compound; space group; system; observed; theory; remark; result
P₂Te₂O₉; Cc; -; volume = 13.21 Å³/atom (298 K, diffraction); r2SCAN meta-GGA; -; "volume at 300 K 13.39 Å³/atom; density at 300 K 4.40 g/cm³; static bulk modulus 56 GPa; bulk modulus at 0 K 55 GPa; bulk modulus at 300 K 53 GPa; heat capacity at constant pressure at 300 K 221 J/(mol K)"
Sr2NiAgAs4; Amm2; -; -; r2SCAN meta-GGA; -; "energy above hull 87 meV/atom; cohesive energy 3.52 eV/atom; states at Fermi level 0.46 per eV per atom; unenhanced Sommerfeld coefficient 8.72 mJ/(mol K²); density 6.11 g/cm³"
Y₄HfRu; P4/mmm; -; -; PBEsol+DMFT; doubtful: the k-mesh, or the interpolation on it, may be too coarse; electronic heat capacity coefficient γ 15.858 mJ/(mol K²)
uranium rhodium germanide (URhGe); Pnma; -; Sommerfeld coefficient = 159.9 mJ/(mol K²) (low-temperature C/T, includes magnetic excitations); r2SCAN meta-GGA; -; "energy above hull 0.0 meV/atom; cohesive energy 5.67 eV/atom; states at Fermi level 0.73 per eV per atom; unenhanced Sommerfeld coefficient 5.16 mJ/(mol K²); density 12.03 g/cm³; formation energy with spin-orbit coupling -0.754 eV/atom"
Sc₃HfCo₄; Pmmm; (001) in-plane biaxial strain of -1.5%; -; PBEsol+DMFT; -; electronic heat capacity coefficient γ 22.944 mJ/(mol K²)
VCo; Pm3̄m; -; -; r2SCAN meta-GGA; -; "energy above hull 0.0 meV/atom; cohesive energy 4.85 eV/atom; states at Fermi level 0.42 per eV per atom; unenhanced Sommerfeld coefficient 2.00 mJ/(mol K²); density 7.57 g/cm³"
SrP; P6̄2m; -; -; r2SCAN+rVV10; -; "isochoric heat capacity (50 K) 14.2 J/(mol K); isochoric heat capacity (100 K) 31.2 J/(mol K); isochoric heat capacity (200 K) 43.2 J/(mol K); isochoric heat capacity (298 K) 46.6 J/(mol K); isochoric heat capacity (600 K) 49.0 J/(mol K); isochoric heat capacity (1000 K) 49.6 J/(mol K)"
Ag₃Bi₄S₈; C2/m; -; -; r2SCAN meta-GGA; -; "energy above hull 80 meV/atom; cohesive energy 3.01 eV/atom; states at Fermi level 0.30 per eV per atom; unenhanced Sommerfeld coefficient 10.5 mJ/(mol K²); density 6.72 g/cm³; formation energy with spin-orbit coupling -0.169 eV/atom"
MoP; P-6m2; -; Sommerfeld coefficient = 2.38 mJ/(mol K²) (from the heat capacity, on a single crystal); PBEsol+DMFT; -; electronic heat capacity coefficient γ 1.996 mJ/(mol K²)
Au2Sb3; R-3m; -; -; r2SCAN meta-GGA; -; "energy above hull 41 meV/atom; cohesive energy 2.91 eV/atom; states at Fermi level 0.47 per eV per atom; unenhanced Sommerfeld coefficient 5.55 mJ/(mol K²); density 10.44 g/cm³; formation energy with spin-orbit coupling -0.020 eV/atom"
Hf₁₀FeSnSb₄; I422; -; -; r2SCAN meta-GGA; -; "energy above hull 3 meV/atom; cohesive energy 5.59 eV/atom; states at Fermi level 0.63 per eV per atom; unenhanced Sommerfeld coefficient 23.8 mJ/(mol K²); density 12.11 g/cm³; formation energy with spin-orbit coupling -0.488 eV/atom"
MgIn₅; P4/mmm; -; -; r2SCAN meta-GGA; -; "cohesive energy 2.32 eV/atom; states at Fermi level 0.41 per eV per atom; unenhanced Sommerfeld coefficient 5.76 mJ/(mol K²); density 6.58 g/cm³"
wurtzite-derived Mg₂SbN₃; -; -; -; DFT (PBEsol); -; "lowest optical phonon at the zone centre (negative if imaginary) 132.4 cm⁻¹; mean linear thermal expansion coefficient at 300 K 5.119 10⁻⁶/K; mean Grüneisen parameter at 300 K 0.835; heat capacity at constant pressure at 300 K 109.50 J/(mol K); entropy at 298.15 K 98.34 J/(mol K)"
amorphous W52B40Hf8; -; -; -; r2SCAN meta-GGA; a learned potential made the glass; "states at Fermi level 0.39 per eV per atom; bare Sommerfeld coefficient 1.12 ×10⁻⁴ k_B/K per atom"
Sc2MnZn; P4/mmm; -; -; r2SCAN meta-GGA; -; "energy above hull 41 meV/atom; cohesive energy 3.41 eV/atom; states at Fermi level 0.91 per eV per atom; unenhanced Sommerfeld coefficient 8.56 mJ/(mol K²); density 4.60 g/cm³"
Au2Se; P4/nmm; -; -; r2SCAN+rVV10; -; "vibrational entropy (50 K) 34.8 J/(mol K); vibrational entropy (100 K) 70.5 J/(mol K); vibrational entropy (200 K) 116.1 J/(mol K); vibrational entropy (298 K) 144.9 J/(mol K); vibrational entropy (600 K) 196.5 J/(mol K); vibrational entropy (1000 K) 234.3 J/(mol K)"
potassium hexafluoroplatinate (K2PtF6); P3̄m1; -; -; r2SCAN meta-GGA; -; "vibrational entropy (50 K) 32.4 J/(mol K); vibrational entropy (100 K) 91.8 J/(mol K); vibrational entropy (200 K) 190.8 J/(mol K); vibrational entropy (298 K) 262.8 J/(mol K); vibrational entropy (600 K) 405.9 J/(mol K); vibrational entropy (1000 K) 517.5 J/(mol K)"
La3PtGe; Pnma; -; -; r2SCAN meta-GGA; -; "energy above hull 62 meV/atom; cohesive energy 5.20 eV/atom; states at Fermi level 0.82 per eV per atom; unenhanced Sommerfeld coefficient 9.70 mJ/(mol K²); density 7.63 g/cm³; formation energy with spin-orbit coupling -0.920 eV/atom"
cadmium(II) telluride (CdTe); Pa3̄; element: Te; CdTe (cubic, F-43m): heat capacity = 49.2 J/(mol K) (300 K); r2SCAN+rVV10, harmonic, at constant volume; -; harmonic heat capacity at 298 K by r2SCAN 48.8 J/(mol K)
Ni3In7 with Cu on 2 of 6 Ni sites and Pb on 6 of 14 In sites; -; -; -; r2SCAN meta-GGA; it fails the test of stability; "volume change on forming from the elements -6.54 %; heat of formation 0.0250 eV/atom; energy above competing phases 0.15 eV/atom"
CaAgZn₁₀; Pmmm; -; -; r2SCAN meta-GGA; -; "energy above hull 105 meV/atom; cohesive energy 1.73 eV/atom; states at Fermi level 0.31 per eV per atom; unenhanced Sommerfeld coefficient 8.8 mJ/(mol K²); density 6.78 g/cm³"
Mo₆PtIr; Pm3̄; -; -; PBEsol+DMFT; -; electronic heat capacity coefficient γ 24.400 mJ/(mol K²)
amorphous Se-As-Te (37 at.% As and 17 at.% Te, balance Se); -; -; -; r2SCAN+rVV10; a learned potential made the glass; "vibrational entropy at 300 K 5.26 k_B per atom; zero-point energy 24.3 meV/atom"
PdGeO₄; P2/m; -; -; r2SCAN, quasi-harmonic to first order, at constant pressure, with the electrons' part, if any; -; heat capacity at constant pressure at 300 K by r2SCAN 106.2 J/(mol K)
In₂GeSe₅; Cmc2₁; -; -; PET-MAD, harmonic, on a structure that the potential relaxed and DFT didn't; -; "ratio of the lowest phonon gap's upper edge to its lower (1 if there is no gap) by a learned potential 1.06; zero-point energy by a learned potential 25.8 meV per atom; vibrational entropy at 298 K by a learned potential 326.4 J/(mol K)"
ErPd₂In; Fm3̄m; -; -; r2SCAN meta-GGA; -; "energy above hull 0.0 meV/atom; states at Fermi level 0.46 per eV per atom; unenhanced Sommerfeld coefficient 4.32 mJ/(mol K²); density 10.95 g/cm³"
Rh3Sn; Pm-3m; -; -; r2SCAN meta-GGA; -; "energy above hull 44 meV/atom; cohesive energy 5.14 eV/atom; states at Fermi level 0.89 per eV per atom; unenhanced Sommerfeld coefficient 8.36 mJ/(mol K²); density 11.75 g/cm³; formation energy with spin-orbit coupling -0.240 eV/atom"
NiRh₂S₂; Ibam; -; -; r2SCAN meta-GGA; -; "energy above hull 109 meV/atom; cohesive energy 4.65 eV/atom; states at Fermi level 0.24 per eV per atom; unenhanced Sommerfeld coefficient 2.85 mJ/(mol K²); density 8.10 g/cm³"
amorphous B₀.₃₄₂C₀.₆₅₈:H (27 at.% H, ρ = 2.007 g/cm³); -; -; -; r2SCAN+rVV10; a learned potential made the glass; "vibrational entropy at 300 K 0.713 k_B per atom; zero-point energy 187 meV/atom"
RhPt₃; Pmmm; -; -; PBEsol+DMFT; -; electronic heat capacity coefficient γ 21.684 mJ/(mol K²)
Rh₄CoNi₄; I4/mmm; (100)-oriented surface, 7.6 Å slab; -; PBEsol+DMFT; -; electronic heat capacity coefficient γ 99.09 mJ/(mol K²)
Fe₂Sn₁₃; P1̄; -; -; r2SCAN+DMFT at 600 K with a fixed double counting; -; "magnetic ions' share of the states at the poorer edge of the gap by DMFT, taken as 0 if there is no gap or a wide band sets it 0.00 %; electronic heat capacity coefficient by DMFT 21 mJ/(mol K²)"